Simulation summary

Experimentally, CSnZr2 (P63/mmc) has a density of 7.16 g/cm³. CSnZr₂ MAX phase was studied in r2SCAN meta-GGA, where its energy above the hull (EAH) equals 0.0 meV atom⁻¹, its cohesive energy (E_coh) equals 6.44 eV atom⁻¹, its total DOS at the Fermi energy equals 0.39 per eV per atom, its Sommerfeld parameter γ from the bare DOS at EF equals 3.68 mJ/(mol K²), its mass per unit volume equals 7.19 g/cc and its SOC-corrected formation energy equals -0.880 eV atom⁻¹. BaMo₆Se₆ (space group P6̄, No. 174) was studied in r2SCAN meta-GGA, where its energy above the hull (EAH) equals 0.0 meV atom⁻¹, its cohesive energy (E_coh) equals 4.77 eV atom⁻¹, its total DOS at the Fermi energy equals 0.04 per eV per atom, its Sommerfeld parameter γ from the bare DOS at EF equals 1.2 mJ/(mol K²) and its mass per unit volume equals 6.25 g/cc. Within r2SCAN meta-GGA, BiGdO₆Sr₂ (space group P2₁/c, No. 14) is found to have a S_vib(50 K) of 22 J/(mol K), a S_vib(100 K) of 75 J/(mol K), a S_vib(200 K) of 176 J/(mol K), a S_vib(298 K) of 254 J/(mol K), a S_vib(600 K) of 412 J/(mol K) and a S_vib(1000 K) of 536 J/(mol K). As measured, B2Nb (P6/mmm) has a Sommerfeld coefficient of 2.22 mJ/(mol K²) (roughly, below 10 K, by relaxation calorimetry, on a polycrystal). Within PBEsol+DMFT, AlB2-type B₂Nb (space group P6/mmm, No. 191) is found to have a Sommerfeld parameter γ of 2.613 mJ/(mol K²). AgTi₄Zn₅ (space group P4/mmm, No. 123) was studied in r2SCAN meta-GGA, where its energy above the hull (EAH) equals 25 meV atom⁻¹, its cohesive energy (E_coh) equals 3.12 eV atom⁻¹, its total DOS at the Fermi energy equals 0.43 per eV per atom, its Sommerfeld parameter γ from the bare DOS at EF equals 10.0 mJ/(mol K²) and its mass per unit volume equals 6.75 g/cc. Within PBEsol+DMFT, an ultrathin sheet of S₁₀Sn₃V₂ (space group C2/m, No. 12) (1 layer) is found to have a Sommerfeld parameter γ of 63.09 mJ/(mol K²). CCoFe₂Y (space group P4/mmm, No. 123) was studied in PBEsol+DMFT, where its Sommerfeld parameter γ equals 62.55 mJ/(mol K²). CrFe₄Rh (space group F4̄3m, No. 216) was studied in r2SCAN meta-GGA, where its energy above the hull (EAH) equals 134 meV atom⁻¹, its cohesive energy (E_coh) equals 4.57 eV atom⁻¹, its total DOS at the Fermi energy equals 0.51 per eV per atom, its Sommerfeld parameter γ from the bare DOS at EF equals 7.14 mJ/(mol K²) and its mass per unit volume equals 8.23 g/cc. Within r2SCAN meta-GGA, Ca3Ir4In7 (space group C2/m) is found to have an energy above the hull (EAH) of 77 meV atom⁻¹, a cohesive energy (E_coh) of 4.12 eV atom⁻¹, a total DOS at the Fermi energy of 0.45 per eV per atom, a Sommerfeld parameter γ from the bare DOS at EF of 14.7 mJ/(mol K²), a mass per unit volume of 9.10 g/cc and a SOC-corrected formation energy of -0.426 eV atom⁻¹. Within r2SCAN meta-GGA, Mg5Pt6Ge (space group Cmmm) is found to have an energy above the hull (EAH) of 24 meV atom⁻¹, a cohesive energy (E_coh) of 4.70 eV atom⁻¹, a total DOS at the Fermi energy of 0.22 per eV per atom, a Sommerfeld parameter γ from the bare DOS at EF of 6.1 mJ/(mol K²), a mass per unit volume of 12.3 g/cc and a SOC-corrected formation energy of -0.783 eV atom⁻¹. Within r2SCAN meta-GGA, HgK₃Np₂O₉ (space group P3̄m1, No. 164) is found to have an energy above the hull (EAH) of 78 meV atom⁻¹, a cohesive energy (E_coh) of 4.80 eV atom⁻¹, a total DOS at the Fermi energy of 0.74 per eV per atom, a Sommerfeld parameter γ from the bare DOS at EF of 26.4 mJ/(mol K²), a mass per unit volume of 6.64 g/cc and a SOC-corrected formation energy of -2.350 eV atom⁻¹. Within a learned potential, harmonic, at constant volume, without any electrons' part, on a structure that the potential relaxed and DFT didn't, AsLuSbSc (space group R3m, No. 160) is found to have a lattice specific heat Cv at 298 K (harmonic phonons, ML potential) of 95.2 J/(mol K). CaLaPt₂Si₂ (space group P3̄m1, No. 164) was studied in r2SCAN meta-GGA, where its energy above the hull (EAH) equals 56 meV atom⁻¹, its cohesive energy (E_coh) equals 5.56 eV atom⁻¹, its total DOS at the Fermi energy equals 0.78 per eV per atom, its Sommerfeld parameter γ from the bare DOS at EF equals 11.04 mJ/(mol K²), its mass per unit volume equals 7.97 g/cc and its SOC-corrected formation energy equals -1.093 eV atom⁻¹. Zr3Ni3Al2Ga (space group Amm2) was studied in PBEsol+DMFT, where its Sommerfeld parameter γ equals 11.727 mJ/(mol K²). Within r2SCAN meta-GGA, Cu₅In₂Mg (space group P4/mmm, No. 123) is found to have an energy above the hull (EAH) of 80 meV atom⁻¹, a cohesive energy (E_coh) of 3.27 eV atom⁻¹, a total DOS at the Fermi energy of 0.24 per eV per atom, a Sommerfeld parameter γ from the bare DOS at EF of 4.56 mJ/(mol K²) and a mass per unit volume of 8.05 g/cc. Within r2SCAN+rVV10, NbSSe₂ (space group P2₁/m, No. 11) is found to have an energy above the hull (EAH) of 21 meV atom⁻¹, a cohesive energy (E_coh) of 4.65 eV atom⁻¹, a total DOS at the Fermi energy of 0.29 per eV per atom, a Sommerfeld parameter γ from the bare DOS at EF of 2.76 mJ/(mol K²) and a mass per unit volume of 5.77 g/cc.